Calculated properties

According to r²SCAN, Li2Zr4N5 [P-3m1, #164] has an electrical resistivity of a square nanowire 8 nm wide at room temperature (r2SCAN) of 43.1 uOhm cm. At the r²SCAN level, CrCo4Ga3 [P4/mmm, #123] shows an average Bader volume of Cr of 10.0 Å3, an average Bader volume of Co of 12.1 Å3 and an average Bader volume of Ga of 11.5 Å3. At the r2SCAN+rVV10 level, Ba2GaAlTe5 [Cmc21] shows an electron DOS mass mde of 0.54 m0, an effective density of states in the conduction band at room temperature of 1e+19 cm^-3, a gap to the next-higher conduction band of 0.19 eV, a mh of 0.59 m0, a mh* (DOS) of 0.83 m0 and a Nv at room temperature of 1.9e+19 cm^-3. At the r²SCAN level, SrMoMnP2 [I-4m2, #119] shows an absolute value of the nuclear quadrupole coupling constant of molybdenum of 1.37 MHz, a position of the highest-frequency peak in the molybdenum NQR spectrum of 0.410 MHz, a Vzz at the Mn nucleus of 5.74 ×10²¹ V/m², an EFG asymmetry parameter η at the Mn site of 0.00, an absolute value of the nuclear quadrupole coupling constant of manganese of 45.8 MHz and a position of the highest-frequency peak in the manganese NQR spectrum of 13.7 MHz. At the r2SCAN with HSE06 band edges level, Mg6GeO8 [Fm-3m, #225] shows a p-type Fermi-level pinning energy relative to the valence band maximum of 2.11 eV and an n-type Fermi-level limit below the conduction band edge of 1.26 eV. At the r²SCAN level, Fe2GaSi [Pm-3m] shows an unscreened free-carrier plasma energy ħω_p of 4.87 eV, a lowest bulk plasmon energy of 21.74 eV, a fraction of incident sunlight absorbed by an opaque specimen of 49 %, a daylight transmittance of a 10 nm film of 26 % and an average interband contribution to Im(ε) in the 800–2500 nm range of 8.1. At the AMSET without the carriers' screening of phonons (r2SCAN's bands fitted to HSE06's, with spin-orbit coupling) level, ordered Hg0.25Cd0.75Te [P-43m, #215] shows a hole mobility at 600 K (AMSET) of 22 cm²/Vs, a p-type PF_max (AMSET, 600 K) of 10.3 μW/(cm K²), a Seebeck coefficient calculated with AMSET at 600 K and a hole concentration of 10¹⁹ cm⁻³ of 367 uV/K, a peak p-type ZT at 600 K with an assumed lattice thermal conductivity of 0.44, a hole mobility μh at 600 K along the second-highest-mobility axis (AMSET) of 22 cm²/Vs and a 1/τ_POP (holes, pure crystal, 600 K) of 147.0 per ps. According to vdW-DF2, CsHg2TlTe3Se [P1, #1] (remark: doubtful: it includes the strain energy of another functional's geometry) has a mixing energy relative to CsHg2TlTe4 and CsHg2TlSe4 in the I222 structure of 4.157 meV atom⁻¹. At the HSE level, CoGa2TiO6 [R3, #146] shows a largest sphere-integrated Co moment magnitude of 2.58 μB. According to r²SCAN, Rb3LiCr2O8 [P-3m1] has a ΔHf of -2.13 eV per atom. According to r²SCAN, SrAgZn2 [Pmn21, #31] has a bulk elastic modulus of 45 GPa. At the r2SCAN+rVV10 level, NdTe2Se [Cmcm, #63] shows a cell volume per atom of 29.0 A^3/atom. In experiments on NdTe2Se (Cmcm), the volume is 28.31 Å³/atom (diffraction). At the r2SCAN+rVV10 level, non-crystalline Al0.77Si0.23Ox (remark: a learned potential made the glass; this method failed its lab check; its conductivities tend to be low) shows a kAF (T = 300 K) of 1.30 W m-1 K-1 and a thermal diffusivity a (T = 300 K) of 0.567 mm²/s. According to r²SCAN, KNa4CuO2Se [P4/mmm, #123] has an average lattice thermal conductivity at room temperature of 2.018 W m-1 K-1, a basal-plane (⊥ c) lattice thermal conductivity at room temperature of 2.277 W m-1 K-1, a phonon thermal conductivity along the c-axis at room temperature of 1.499 W m-1 K-1 and an isotropic average of the lattice thermal conductivity tensor at room temperature in the absence of isotopic disorder of 2.028 W m-1 K-1. According to r²SCAN, Ga2TaSbO8 [Cmmm] (remark: without LO-TO splitting) has a maximum zone-center phonon frequency (no LO-TO splitting) of 838 1/cm. At the r²SCAN level, Y3RuN [Cmcm] shows a Ru magnetic moment of 0.04 μB. At the r2SCAN+SOC level, Mg2FeCo3 [R-3m] shows a total spin magnetisation (μ₀M_spin) of 1.04 T. According to r²SCAN, BaAl2GeS6 [P1, #1] (evaluated at temperature T = 300 K) has a κ_lat (a axis) of 1.0 W m-1 K-1, a lattice thermal conductivity κl in the b direction of 1.0 W m-1 K-1 and a c-axis phonon thermal conductivity kph of 1.0 W m-1 K-1. At the r²SCAN level, Ag2GaBO4 [I-4, #82] shows a mean on-site interatomic force constant (IFC) for Ag of 61 N/m, a mean on-site interatomic force constant (IFC) for Ga of 348 N/m, a mean on-site interatomic force constant (IFC) for B of 400 N/m and a mean on-site interatomic force constant (IFC) for O of 277 N/m. According to HSE, BaCuO2 [R-3m] has an ε_inf of 3.88, a refractive index of 1.97, a birefringence of 0.709, a normal-incidence reflectivity from ε∞ of 0.107 and a high-frequency polarizability α∞ of 10.3 Å³ per formula unit. According to r²SCAN, NaAuP2 [C2/c] has an average Bader volume of Na of 9.4 Å3, an average Bader volume of Au of 27.6 Å3 and an average Bader volume of P of 22.1 Å3. According to HSE, MnCrO4 [Cmcm] has an ε_inf of 5.13, a refractive index of 2.26, a birefringence of 0.275, a normal-incidence reflectivity from ε∞ of 0.150 and a high-frequency polarizability α∞ of 10.5 Å³ per formula unit. At the r2SCAN+rVV10 level, TlAgUSe3 [Cmcm, #63] (evaluated at temperature T = 300 K) shows a phononic part of the thermal conductivity of 0.65 W m-1 K-1, a κL (isotopically pure) of 0.66 W m-1 K-1, a lattice contribution to the thermal conductivity with 100 nm grains of 0.59 W m-1 K-1, a thermal diffusivity of the lattice of 0.43 mm²/s, a CV/V of 1.51 MJ/(m³ K) and a specific-heat-weighted anharmonic phonon linewidth in percent of frequency of 4.9. At the r2SCAN with HSE06 band edges level, vanadium replacing Mg in MgCd2S3 [Imm2, #44] (growth conditions most conducive to defect formation) shows a defect formation energy ΔHD,q (q = +3, EF = EV) of -1.20 eV, a defect formation energy ΔHD,q (q = +2, EF = EV) of -1.22 eV, a defect formation energy ΔHD,q (q = +1, EF = EV) of -0.92 eV, a defect formation energy ΔHD,q (q = 0, EF = EV) of 1.19 eV and a defect formation energy ΔHD,q (q = -1, EF = EV) of 4.81 eV.